Computed values

Q: What does HSE06 on a learned potential's paths give for V_Zn migration in Zn₂(TeO₃)Br₂ (space group #56) (ion charge: 2, path: the easiest)?
A: The barrier height for migration is 0.63 eV.

Task: estimate the r²SCAN shifted to the HSE06 gap+SOC result for Sb₂TeSe₂ (space group #62).
Answer: calculated absorption onset energy minus bandgap 0.17 eV, absorption threshold for vertical transitions at α = 10 μm⁻¹ 0.70 eV, direct-transition absorption coefficient α(589 nm) 49 per μm and ideal solar cell efficiency η (thickness L = 0.5 μm, direct absorption) 7.1 %

Q: What does r²SCAN+rVV10 give for Cs₂Hg₃I₈·H₂O (space group #8) (remark: without LO-TO splitting)?
A: The highest optical phonon frequency at Γ is 3720 cm⁻¹.

Q: What does HSE06 hybrid DFT give for strontium magnesium pyrophosphate (space group #14)?
A: The calculated energy band gap is 7.39 eV.

Task: estimate the r2SCAN meta-GGA result for the (100) surface of Zr2InAl (space group I-4m2) (10.4 Å film).
Answer: electron work function 3.84 eV

Q: What does r2SCAN meta-GGA give for MgAu₆Sn (space group #123)?
A: The D(E_F) is 0.32 per eV per atom.

Experimentally, Gd2O3 (C2/m) has an optical gap of 5.1 eV (roughly, at an unstated temperature, by electron energy-loss spectroscopy, on a thinned polycrystal). Experimentally, Gd2O3 (Ia-3) has a band gap of 5.5 eV.
Q: What does HSE06 hybrid DFT give for gadolinium oxide (space group #62)?
A: The calculated lowest direct bandgap is 3.66 eV and the calculated band-gap energy (incl. SOC) is 3.64 eV.

Q: What does DFT (PBEsol) give for indium oxide (space group #148) (remark: doubtful)?
A: The static dielectric constant ε_0 is 12.1.

Q: What does r²SCAN+rVV10 give for Cd₃(CO₃)(SeO₃)(OH)₂ (space group #62)?
A: The energy separation ΔE to the next valence band is 0.00 eV.

Task: estimate the HSE06 hybrid DFT result for a neutral H interstitial in CoNi3Ge2Si2 (space group Amm2) (32-atom cell).
Answer: DOS within ~0.4 eV of E_F 0.133 states/eV per atom

Task: estimate the r2SCAN meta-GGA result for Cu₂Te₂O₅Br₂ (space group #81) (absolute temperature 600 K).
Answer: 50% quantile of the κ_L-weighted phonon frequency distribution for a 100 nm grain size 29 cm⁻¹ and 90% quantile of the κ_L-weighted phonon frequency distribution for a 100 nm grain size 238 cm⁻¹

Q: What does r²SCAN and r²SCAN+rVV10 give for AgIn3Se5 (space group P1)?
A: The largest electro-optic tensor element r_ij is 7.06 pm/V, the largest EO figure of merit n³r is 149 pm/V and the maximum n³r/ε with ε along the applied field is 13.2 pm/V.